Computed values

According to GGA-PBEsol, S5 Se1 Sn2 V1 (P3m1) (lattice fixed to that of ZrSn₂S₅Se) has an electronic density of states near the Fermi level (within about 0.2 eV) of 0.424 states/eV per atom, a DOS spin polarization near EF of 85.83 % and a largest on-site spin moment of 1.719 Bohr magnetons.
According to rMS-RPBEl, Ca1 Ga1 Ni2 Si1 (I4mm) has an electronic density of states near the Fermi level (within about 0.2 eV) of 0.611 states/eV per atom.
According to SOGGA, Al1 Mn1 Ni1 Ru1 (F4̄3m) has an electronic density of states near the Fermi level (within about 0.2 eV) of 0.659 states/eV per atom, an average electron speed at the Fermi level of 1.544 10⁵ m/s, a DOS spin polarization near EF of 76.79 % and a largest on-site spin moment of 3.130 Bohr magnetons.
According to HSE, P2 Sc1 Zr1 (R3̄m) has an electronic density of states near the Fermi level (within about 0.2 eV) of 0.326 states/eV per atom and an average electron speed at the Fermi level of 7.335 10⁵ m/s.
At the GGA-PBEsol level, Cu2 Ge1 Te3 (Imm2) (biaxially strained by +2% in the (010) plane) shows an electronic density of states near the Fermi level (within about 0.2 eV) of 0.211 states/eV per atom, a strain energy per atom of 6.792 meV per atom and a mean in-plane stress (negative in compression) of 2.010 GPa.
At the GGA-PBEsol level, Sb4 Sc2 Zn1 (P4̄m2) (biaxially strained by +1.6% in the (001) plane) (remark: doubtful: the k-mesh, or the interpolation on it, may be too coarse) shows an electronic density of states near the Fermi level (within about 0.2 eV) of 0.335 states/eV per atom.
At the TM level, HfZrB4 (P6/mmm) shows an electronic density of states near the Fermi level (within about 0.2 eV) of 0.095 states/eV per atom.
At the r2SCAN+SOC level, L21 MnPd₂Sn shows an electronic density of states near the Fermi level (within about 0.2 eV) of 0.377 states/eV per atom, a largest on-site spin moment of 4.168 Bohr magnetons and a max. abs. orbital moment on a single atom of 0.007 Bohr magnetons. Experiment gives MnPd2Sn (Fm-3m) an ordered moment of 4.23 μB (for Mn, magnetic and neutron diffraction study).
At the WC level, O1 Pt1 Ti2 Zr1 (I4/mcm) shows an electronic density of states near the Fermi level (within about 0.2 eV) of 0.773 states/eV per atom.
At the HSEsol level, Ir1 La2 Ni1 (R3m) shows an electronic density of states near the Fermi level (within about 0.2 eV) of 0.734 states/eV per atom.
According to GGA-PBEsol, Zr2VRh (P4/mmm) has an electronic density of states near the Fermi level (within about 0.2 eV) of 1.153 states/eV per atom, an average electron speed at the Fermi level of 3.140 10⁵ m/s, a GH of 42.03 GPa, a VRH-averaged elastic modulus E of 115.7 GPa, a c11 of 188.7 GPa and a c12 of 164.8 GPa.
According to GGA-PBEsol, Ge1 Si1 Ti2 Zr2 (P4mm) ((001)-plane biaxial strain: +2%, cell clamped out of plane) has an electronic density of states near the Fermi level (within about 0.2 eV) of 0.899 states/eV per atom, a strain energy per atom of 13.34 meV per atom and a mean in-plane stress (negative in compression) of 5.819 GPa.
According to r²SCAN, Nb2Cu (I4/mcm) (on the lattice of Nb2Pt) has an electronic density of states near the Fermi level (within about 0.2 eV) of 1.168 states/eV per atom.
At the vdW-DF3-opt1 level, a Bi2 Ni3 Te2(110) slab (C2/m) (film thickness 11.3 Å) shows an electronic density of states near the Fermi level (within about 0.2 eV) of 0.565 states/eV per atom.
According to HSE06+D3(BJ), S3 Ta1 Te1 W1 (P3m1) (ε = +3% along [11̄00], all other strain components zero) has an electronic density of states near the Fermi level (within about 0.2 eV) of 0.341 states/eV per atom, a strain energy per atom of 11.73 meV per atom and a uniaxial stress (+ tensile, − compressive) of 6.434 GPa.
At the WC level, MnCo (Pmma) shows an electronic density of states near the Fermi level (within about 0.2 eV) of 0.967 states/eV per atom and an average electron speed at the Fermi level of 2.826 10⁵ m/s.
At the r²SCAN level, C1 Cl1 La2 (R3̄m) shows an electronic density of states near the Fermi level (within about 0.2 eV) of 0.400 states/eV per atom, an average electron speed at the Fermi level of 4.845 10⁵ m/s, a Drude plasma energy ħω_p averaged over directions of 3.504 eV, an in-plane Drude plasma frequency of 4.106 eV, a free-carrier plasma energy in the c direction of 1.769 eV and a direction-averaged ρλ of 21.46 10⁻¹⁶ Ω m².
According to HSE, Al3 Cr4 Nb1 (P4/mmm) has an electronic density of states near the Fermi level (within about 0.2 eV) of 0.301 states/eV per atom, a DOS spin polarization near EF of -22.67 % and a largest on-site spin moment of 3.281 Bohr magnetons.
At the r2SCAN+SOC level, Heusler YPd₂Sn (under 10 GPa) shows an electronic density of states near the Fermi level (within about 0.2 eV) of 0.459 states/eV per atom and an average electron speed at the Fermi level of 5.217 10⁵ m/s.
At the HISS level, Au1 Pd1 Sn1 (I4mm) (lattice fixed to that of AgAuSn) shows an electronic density of states near the Fermi level (within about 0.2 eV) of 0.332 states/eV per atom.
According to r2SCAN+rVV10, Ca1 La1 Pd1 (Cmcm) has an electronic density of states near the Fermi level (within about 0.2 eV) of 0.814 states/eV per atom.
At the GGA-PBEsol level, Bi1 Pt1 Te1 (Pmn2₁) (lattice fixed to that of PtSbTe) shows an electronic density of states near the Fermi level (within about 0.2 eV) of 0.505 states/eV per atom.
According to r²SCAN, an Ag1 Y4(101) slab (I4/mmm) (film thickness 3.5 Å) has an electronic density of states near the Fermi level (within about 0.2 eV) of 1.926 states/eV per atom.
According to GGA-PBEsol, Ge1 La1 Ni2 (Cmcm) (biaxially strained by +1.6% in the (001) plane) has an electronic density of states near the Fermi level (within about 0.2 eV) of 0.730 states/eV per atom, a strain energy per atom of 3.803 meV per atom and a mean in-plane stress (negative in compression) of 2.308 GPa.
According to HSE, C2 Nb1 V1 (I4₁/amd) (lattice fixed to that of TaNbC₂) has an electronic density of states near the Fermi level (within about 0.2 eV) of 0.455 states/eV per atom.
At the LDA (VWN) level, As1 La1 N1 Ni2 (Cmcm) shows an electronic density of states near the Fermi level (within about 0.2 eV) of 0.707 states/eV per atom.
At the r2SCAN+SOC level, Ag2 Al1 Sr1 (R3m) shows an electronic density of states near the Fermi level (within about 0.2 eV) of 0.482 states/eV per atom and an average electron speed at the Fermi level of 7.023 10⁵ m/s.
At the GGA-PBEsol level, VMnIrAu (Pmmm) (remark: doubtful) shows an electronic density of states near the Fermi level (within about 0.2 eV) of 0.575 states/eV per atom, an average electron speed at the Fermi level of 3.411 10⁵ m/s, a DOS spin polarization near EF of -56.91 %, a largest on-site spin moment of 2.934 Bohr magnetons, a magnetocrystalline anisotropy per atom (positive favours an easy axis over an easy plane) of -0.435 meV per atom and a magnetocrystalline anisotropy energy density (positive for an easy axis) of -4.997 MJ/m³.
At the r²SCAN level, a (112̄0) thin film of Ca1 Ni1 Si2 (~8 Å thick, indexed on the ordered crystal's axes, outermost Ca replaced by Ba) shows an electronic density of states near the Fermi level (within about 0.2 eV) of 0.435 states/eV per atom.
At the SG4 level, a Nb4 O5(001) slab (P4₂/nmc) (film thickness 9.6 Å) shows an electronic density of states near the Fermi level (within about 0.2 eV) of 0.386 states/eV per atom.
At the optB86b-vdW level, Mo5 Ni2 Pt3 (Cm) (under 10 GPa) shows an electronic density of states near the Fermi level (within about 0.2 eV) of 0.831 states/eV per atom.
At the r²SCAN level, Fe1 Nb2 V3 (R3̄m) (biaxially strained by +3% in the (0001) plane) shows an electronic density of states near the Fermi level (within about 0.2 eV) of 0.777 states/eV per atom, a strain energy per atom of 19.61 meV per atom and a mean in-plane stress (negative in compression) of 6.978 GPa.